Neodymium has an electron affinity of 0.097 eV. The element tungsten has an electron affinity of 0.82 eV. What is the electron affinity of bismuth? It is 0.94 eV. Terbium's electron affinity is 0.13 eV. The electron affinity of manganese is not positive, as its atom forms no stable anion. Tables give the electron affinity of molybdenum as 0.75 eV.